First-principles data

| formula | space group | system | experiment | functional | calculated widest gap near the Fermi level [eV] | calculated gap between filled and empty levels [eV] |
|---|---|---|---|---|---|---|
| ordered SnS1.2Se0.8 | P3m1, #156 | neutral S vacancy (V_S) (site 2 of 6), 45 atoms/cell | undoped SnS1.2Se0.8 (alloy, P-3m1): band gap 1.71 eV (300 K, piezoreflectance) | HSE06+D3(BJ) | 1.217 | 1.217 |